1. a-Ge–Sb–Te (40 at.% Ge, 23 at.% Sb and 37 at.% Te): r2SCAN+rVV10 (remark: a learned potential made the glass; its conductivities tend to be high) minimum thermal conductivity at 300 K (Cahill-Pohl model) 0.32 W/m-K, Cahill-Pohl minimum thermal conductivity at high temperature 0.32 W/m-K, longitudinal sound speed cL 2.67 km/s, shear-wave velocity VS 1.49 km/s
2. hexagonal N2NbY (P63/mmc), absolute temperature 600 K: DFT-r2SCAN κL 34 W/m-K, monoisotopic lattice thermal conductivity 34 W/m-K, phonon thermal conductivity for a grain size of 100 nm 20 W/m-K, phononic thermal diffusivity 11 mm²/s, volumetric heat capacity at constant volume 3.15 MJ/(m³ K), heat-capacity-weighted relative anharmonic linewidth (% of phonon frequency) 0.70
3. monoclinic AuHgRbS2 (P2/c): r2SCAN+rVV10 E_hull 20 meV atom⁻¹, cohesive energy 2.91 eV/atom, density ρ 6.66 g/cc, SOC-corrected formation energy -0.595 eV/atom
4. epsilon carbide (Fe3C): SCAN net magnetic moment μ 1.7 μ_B/atom [measured: Fe3C (cementite, Pnma): saturation moment per atom 1.2 μB (291 K, average per Fe atom at 18 C)]
5. monoclinic Ca2O8Zr3 (C2/m): Boltzmann equation in r2SCAN fraction of the phonon thermal conductivity carried by interband tunneling at 300 K (r2SCAN BTE) 5.81 %, anisotropy factor κ_lat(max)/κ_lat(min) at T = 300 K from the BTE with the r2SCAN meta-GGA 1.65, κ_lat along the lowest-conductivity axis (T = 300 K, r²SCAN) 4.69 W/m-K, r2SCAN Boltzmann-equation mean phonon linewidth relative to frequency at 300 K 2.06 %, average κL at 300 K (BTE, r2SCAN) 6.34 W/m-K
6. monoclinic NiRh2Te4 (C2/m): DFT-r2SCAN bulk modulus B0 77 GPa
7. hafnon (hafnium silicate), P_Si–La_Hf center: DFT-HSE06 (remark: shallow levels aren't counted) highest stable charge state q_max 1 e
8. tetragonal Co3Fe3MnPt (P4mm): PET-OMat-S (machine-learned potential) (remark: not the ground state) shear modulus (VRH average) 42.96 GPa, Young's modulus (Voigt–Reuss–Hill average) 116.6 GPa, single-crystal elastic constant C11 159.8 GPa, single-crystal elastic constant C12 126.6 GPa, single-crystal elastic constant C13 122.0 GPa, single-crystal elastic constant C33 161.8 GPa
9. triclinic Br2I4InRb2Sc (P-1): SevenNet-l3i5 (machine-learned potential) V/N 44 Å3/atom
10. tetragonal germanium disulfide (GeS2) (P42/nmc): r2SCAN+rVV10 formation energy -0.4 eV/atom [measured: GeS2 (P21/c): formation enthalpy -125 kJ/mol (at 298 K, by fluorine bomb calorimetry)]
11. theta-alumina, +2% equibiaxial strain in (001): DFT-HSE06 calculated direct gap Eg,dir 6.477 eV [measured: unstrained Al2O3 (α, R-3c): band gap 8.8 eV (direct)]
12. trigonal MnTe2Ti (P-3m1): r2SCAN+rVV10 density ρ 6.27 g/cc, decomposition energy (negative if stable) 34 meV atom⁻¹, cohesive energy 4.01 eV/atom, electronic density of states at the Fermi level N(EF) 0.06 per eV per atom
13. two-layer Na2Pt(OH)6 slab: r2SCAN+rVV10 energy per unit area required to separate the layers 0.560 J m-2, shear stiffness Ks 163 GPa/nm, van der Waals gap (nucleus to nucleus) 0.874 Å
14. CaCu5Ga2 (Immm): DFT-r2SCAN CIELAB lightness 90, CIELAB a* (+ red, − green) 1, b* coordinate in CIELAB colour space 16, chroma C* 16
15. changchengite (BiIrS): DFT-r2SCAN E_hull 0.0 meV atom⁻¹, cohesive energy 4.46 eV/atom, density ρ 12.16 g/cc, SOC-corrected formation energy -0.298 eV/atom [measured: density 12.41 g/cm³ (pyrite type, 298 K, ordered, X-ray density)]
16. monoclinic C5H8N2O4S (P21/c): r2SCAN+rVV10 average net Bader charge per C atom 0.32 e, average net Bader charge per H atom 0.33 e, average net Bader charge per O atom -1.40 e, average net Bader charge per N atom -1.35 e, average net Bader charge per S atom 4.04 e
17. hexagonal Ru12Si7Zr2 (P-6), point defect V_Ru^{0} (5-fold site), 42-site supercell, all Δμ = 0 relative to the elemental phases: PET-MAD-S 1.6 (machine-learned potential) formation energy 1.7 eV
18. orthorhombic Ga6InMg5 (Immm): DFT-r2SCAN elastic modulus c44 13.6 GPa, elastic modulus c55 23.0 GPa, elastic modulus c66 17.0 GPa
19. chalcopyrite silver indium telluride, P = 1.5 GPa: PET-MAD-S 1.6 (machine-learned potential) min. optical phonon freq. at Γ (imag. as negative) 16.78 1/cm
20. Ca3Ag8Au (R3m): DFT-r2SCAN V/N 21 Å3/atom
21. tetragonal FeGa8Y2(101) surface (P4/mmm), terminated by half a plane of Ga, with Ga and Y beneath: DFT-r2SCAN γ_surf 1.2 J m-2
22. triclinic AgCu3F7 (P-1): DFT-r2SCAN net magnetic moment μ 0.0 μ_B/atom
23. KTi2H2F11 (P-1): DFT-r2SCAN E_hull 0.0 meV atom⁻¹, cohesive energy 4.67 eV/atom, density ρ 2.62 g/cc
24. tetragonal Mn5Nb4W (P4/mmm): DFT-r2SCAN imaginary part of the interband dielectric function at 3 eV 28, imaginary part of the interband dielectric function at 5 eV 19
25. triclinic C10H10N2NaO4ReS2 (P-1): r2SCAN+rVV10 avg. Bader vol. (Na) 8.7 Å³, avg. Bader vol. (Re) 13.9 Å³, avg. Bader vol. (C) 9.1 Å³, avg. Bader vol. (O) 17.7 Å³, avg. Bader vol. (N) 12.2 Å³, avg. Bader vol. (H) 5.3 Å³
26. tetragonal AuCs4FS (I4mm): r2SCAN with spin–orbit coupling valence-band spin splitting 7 meV, VB spin-splitting coefficient α 0.05 eV Å, CB spin splitting 16 meV, conduction-band spin-splitting constant α 0.27 eV Å
27. orthorhombic Cs2O8P2Ti (P212121): DFT-r2SCAN Cs 5p electron count per atom (filled states) 6.0, DOS-weighted average of E − E_VBM over occupied Cs 5p states -5.69 eV, Ti 3d electron count per atom (filled states) 2.1, DOS-weighted average of E − E_VBM over occupied Ti 3d states -2.49 eV, P 3p electron count per atom (filled states) 1.1, DOS-weighted average of E − E_VBM over occupied P 3p states -4.92 eV
28. Li4CrSiO6 (C2): r2SCAN+U E_hull 53 meV atom⁻¹, density ρ 3.54 g/cc
29. trigonal Ga2Mg2S3Se2 (P-3m1), conduction-band electrons: HSE06 with spin–orbit coupling Seebeck coefficient α for a doping density of 1e+18/cm³ at 300 K -291 uV/K, Seebeck coefficient α for a doping density of 1e+19/cm³ at 300 K -122 uV/K, Seebeck coefficient α for a doping density of 1e+20/cm³ at 300 K -49 uV/K
30. cubic CaPtSn (P213): DFT (LDA) (remark: doubtful: it includes the strain energy of another functional's geometry) formation energy -0.7 eV/atom
31. orthorhombic CaO2Zn (Pmmn): DFT-r2SCAN (remark: doubtful) hole eff. mass (directional harmonic avg.) 0.890 m_0
32. tetragonal ordered MgGa3.75Al0.25 (P4/mmm): DFT-r2SCAN principal EFG component Vzz at the Al site -0.04 ×10²¹ V/m², EFG asymmetry parameter η at the Al site 0.00, modulus of the aluminum nuclear quadrupole coupling e²Qq/h 0.145 MHz, highest pure quadrupole resonance frequency of aluminum 0.043 MHz